{"compound": "monoclinic ordered Mg2.5Zn0.5As2", "space_group": "C2", "method": "HSE06", "computed minimum direct band gap [eV]": 1.08}
{"compound": "1T-tin diselenide", "system": "two-dimensional structure, 1-layer", "method": "r2SCAN+rVV10", "cleavage energy [J m-2]": 0.27}
{"compound": "orthorhombic HfBeO3", "space_group": "Pnma", "method": "HSE06", "net spin moment [μ_B/atom]": 0.00}
{"compound": "cubic potassium tantalate", "system": "-3.6% (001) biaxial strain, out-of-plane dimension fixed", "method": "HSE06@PBE", "computed minimum vertical band gap [eV]": 4.637, "experiment": "unstrained KTaO3 (Pm-3m): smallest direct gap 4.15 eV (295 K, spectroscopic ellipsometry)"}
{"compound": "tetragonal Al2GaN3", "space_group": "I-4m2", "method": "PBEsol", "a-axis lattice constant [angstrom]": 3.129, "unit-cell parameter c [angstrom]": 13.22, "density [g/cm3]": 4.251, "mean nearest-neighbor separation [angstrom]": 1.904}
{"compound": "monoclinic SmNbO4 (samarium niobate)", "space_group": "P2/c", "method": "r2SCAN", "density [g/cm3]": 6.64, "decomposition energy (negative if stable) [meV atom⁻¹]": -121}
{"compound": "HgZn3Te4", "space_group": "P3m1", "system": "+3% biaxial strain in the (11-20) plane, other dimensions held", "method": "PET-MAD-S 1.6 (machine-learned potential)", "energy relative to the unstrained structure [meV atom⁻¹]": 17.19, "mean biaxial stress (tension positive) [GPa]": 2.826}
{"compound": "CaAl2Si2-type BaMg2As2", "space_group": "P-3m1", "method": "PBE", "net spin moment [μ_B/atom]": 0.00}
{"compound": "hexagonal ZrN (zirconium nitride)", "space_group": "P63/mmc", "system": "-1.5% uniaxial deformation along [11-20]", "method": "LDA", "remark": "doubtful", "avg. Fermi velocity v_F [10⁵ m/s]": 4.817}
{"compound": "rhombohedral RbO3Br", "space_group": "R3m", "method": "optB88-vdW", "mean atomic volume [Å^3/atom]": 17.8}
{"compound": "tetragonal Sc3Y2S2", "space_group": "I4/mmm", "method": "PBEsol, harmonic", "lowest non-acoustic phonon frequency at Γ using the PBEsol functional (negative values denote imaginary modes) [cm-1]": 89, "highest zone-centre vibrational frequency in PBEsol neglecting LO–TO splitting [cm-1]": 323, "min ω_ph(q) over cell-doubling q (PBEsol, < 0 if imaginary) [cm-1]": -70, "PBEsol frequency of the most unstable phonon mode (negative, or 0 if no mode is unstable) [cm-1]": -70, "PBEsol highest phonon frequency ω_max [cm-1]": 326}
{"compound": "MnPdF6", "space_group": "R-3", "method": "r2SCAN", "density [g/cm3]": 4.70, "decomposition energy (negative if stable) [meV atom⁻¹]": -65, "cohesive energy per atom [eV per atom]": 3.79}